First-principles data

| crystal | symmetry | case | theory | calculated energy gap [eV] | measured |
|---|---|---|---|---|---|
| NH4I | Imm2 | - | PBEsol+SOC | 3.40 | - |
| Fe3Ga4 | #12 | - | r2SCAN | 0.00 | band gap = 0 eV (metallic, no gap) |
| Cs2TlAs (010) surface | #11 | 5.0 Å film | HSE06 | 0.87 | - |
| VNi2Si2 | #139 | - | PBEsol+DMFT | 0.00 | - |